First-principles data

r2SCAN+rVV10 run on SiCl2 in Pnma finished: volume = 27.2 Å³/atom [expt.: SiCl2 (C2/c): volume = 30.35 Å³/atom (293 K, diffraction)]
AM05 run on CsCl-type AgLi in Pm-3m finished: volume = 15.1 Å³/atom [expt.: volume = 15.90 Å³/atom (diffraction)]
r2SCAN meta-GGA run on HfZrB4 in P6/mmm finished: volume = 10.1 Å³/atom
r2SCAN meta-GGA run on fcc thallium, NM calculation finished: volume = 29.8 Å³/atom [expt.: Tl (P63/mmc): volume = 28.04 Å³/atom (5 K, diffraction)]
r2SCAN meta-GGA run on Ga₃AgPt₄Ca₂ in P-4m2 finished: volume = 18.9 Å³/atom
rVV10 run on ZnBaAsI in R-3m finished: volume = 33.3 Å³/atom
GGA-PBEsol run on TlCs₂Cl₅ in I4mm finished: volume = 35.4 Å³/atom [expt.: TlCs2Cl5 (Pnma): volume = 32.49 Å³/atom (diffraction)]
GGA-PBEsol run on Ac4Se3STe2 in Cm finished: volume = 33.8 Å³/atom
r2SCAN meta-GGA run on Al₂InP₃ in Cc finished: volume = 22.1 Å³/atom
r2SCAN meta-GGA run on SnIn₃La₄ in Pmm2 finished: volume = 33.0 Å³/atom
r2SCAN meta-GGA run on ordered MnSe₀.₅Te₀.₅ in Cm finished: volume = 28.0 Å³/atom
r2SCAN meta-GGA run on IrY₂Ge₂ in C2/m finished: volume = 20.7 Å³/atom
DFT-LDA run on LaO2 in I4/mmm finished: volume = 12.9 Å³/atom
r2SCAN meta-GGA run on Co₅Ir₂Pt₃ in P3m1, (0001) in-plane biaxial strain of +1.5% finished: volume = 13.4 Å³/atom
r2SCAN meta-GGA run on Pt₂ScLaSi₂ in P-3m1 finished: volume = 19.2 Å³/atom
r2SCAN meta-GGA run on Ru₆V₅Ge in P2/m finished: volume = 13.4 Å³/atom
GGA-PBEsol run on Ti₂MoNbO₈ in C222 finished: volume = 12.0 Å³/atom
r2SCAN meta-GGA run on Co₅B₁₆ in Pmma finished: volume = 7.2 Å³/atom
r2SCAN+U run on MoMn₂CaBa₄O₁₂ in R3m finished: volume = 14.4 Å³/atom
PET-OMat-S (machine-learned potential) run on BeZn3S4 in R3m finished: volume = 18.8 Å³/atom
EAM (force field) run on W₅Ti₂ in C2/m, [010] axis strained uniaxially by -1.6% finished: volume = 16.2 Å³/atom
r2SCAN meta-GGA run on ZnLa₂ in I4/mmm finished: volume = 30.4 Å³/atom
rev-vdW-DF2 run on Zr₂S₃OI₄ in P1 finished: volume = 29.3 Å³/atom
PET-OMat-S (machine-learned potential) run on L10 MnNi in P4/mmm finished: volume = 12.4 Å³/atom [expt.: volume = 11.89 Å³/atom (diffraction)]
r2SCAN meta-GGA run on Rh₂CaSrSi₂ in P4mm finished: volume = 22.3 Å³/atom
r2SCAN meta-GGA run on Pd₃CaO₆ in Cmmm finished: volume = 11.6 Å³/atom
GGA-PBEsol run on Mg2ZnCdTi2O8 in Imm2 finished: volume = 11.2 Å³/atom
r2SCAN meta-GGA run on Zn₃Hg₂S₂Se₃ in R3m finished: volume = 23.9 Å³/atom
r2SCAN meta-GGA run on CdAuAgMgCa in C222₁ finished: volume = 22.8 Å³/atom
r2SCAN meta-GGA run on V5Co in Cmmm finished: volume = 12.7 Å³/atom
MACE-MPA-0 (machine-learned potential) run on Pd₄NiIr in Amm2, (001) in-plane biaxial strain of -1.5% finished: volume = 14.3 Å³/atom
r2SCAN meta-GGA run on ordered Si₀.₄Ge₀.₆ in R3m finished: volume = 21.6 Å³/atom